Calculated properties

| formula | space group | method | result | measured |
|---|---|---|---|---|
| Cd2SnSiAs4 | I-4, No. 82 | PBEsol | average linear CTE at 300 K 4.663 10⁻⁶/K; Grüneisen constant γ at 300 K 0.565; Cp(300 K) 186.88 J/(mol K); third-law entropy at 298.15 K 297.44 J/(mol K) | - |
| CuInSe2 | P3m1 | r2SCAN | average linear CTE at 300 K 9.448 10⁻⁶/K; linear thermal expansion coefficient perpendicular to the c axis at 300 K 8.204 10⁻⁶/K; αc at 300 K 11.94 10⁻⁶/K; Grüneisen constant γ at 300 K 0.995; Cp(300 K) 96.68 J/(mol K); third-law entropy at 298.15 K 163.20 J/(mol K) | CuInSe2 (I-42d): linear thermal expansion coefficient 6.6 10⁻⁶/K, linear thermal expansion coefficient 9.15 10⁻⁶/K (in the basal plane, 300 K, powder X-ray diffraction), standard entropy 163 J/(mol K) (298 K, EMF); CuInSe2 (chalcopyrite, I-42d): linear thermal expansion coefficient 8 10⁻⁶/K (along c) |
| MgGeAsP | I212121, No. 24 | r2SCAN | average linear CTE at 300 K 4.540 10⁻⁶/K; Grüneisen constant γ at 300 K 0.559; Cp(300 K) 89.56 J/(mol K); third-law entropy at 298.15 K 114.00 J/(mol K) | - |
| Mg2CdC3N6 | C2/m, No. 12 | r2SCAN | average linear CTE at 300 K 10.41 10⁻⁶/K; Grüneisen constant γ at 300 K 1.253; Cp(300 K) 200.2 J/(mol K); third-law entropy at 298.15 K 193.4 J/(mol K) | - |
| LiSc3Pd4 | Im-3m | PBEsol | average linear CTE at 300 K 14.54 10⁻⁶/K; Grüneisen constant γ at 300 K 2.023; Cp(300 K) 195.76 J/(mol K); third-law entropy at 298.15 K 292.96 J/(mol K) | - |
| YTlTeS | C2/m, No. 12 | PET-OMAD-S (machine-learned potential) | average linear CTE at 300 K 15.97 10⁻⁶/K; Grüneisen constant γ at 300 K 1.339; Cp(300 K) 98.20 J/(mol K); third-law entropy at 298.15 K 178.76 J/(mol K) | - |
| indium phosphide (InP) | Cmc21, No. 36 | PET-OMAD-S (machine-learned potential) | average linear CTE at 300 K 4.559 10⁻⁶/K; Grüneisen constant γ at 300 K 0.588; Cp(300 K) 45.40 J/(mol K); third-law entropy at 298.15 K 65.22 J/(mol K) | InP (F-43m): Grüneisen parameter 0.6 (high-temperature value, thermal expansion), standard entropy 59.8 J/(mol K) (298 K); InP (zincblende, F-43m): linear thermal expansion coefficient 4.5 10⁻⁶/K (298 K), heat capacity 45.2 J/(mol K) (300 K, labelled c_v) |
| rock salt tin telluride (SnTe) | Fm-3m, No. 225 | PBEsol | average linear CTE at 300 K 18.30 10⁻⁶/K; Grüneisen constant γ at 300 K 2.077; Cp(300 K) 50.88 J/(mol K); third-law entropy at 298.15 K 99.76 J/(mol K) | linear thermal expansion coefficient 18.6 10⁻⁶/K (313 to 673 K, high-temperature X-ray diffraction), heat capacity 12 cal/(mol K) (NaCl type, 300 K), standard entropy 98.7 J/(mol K) (298 K) |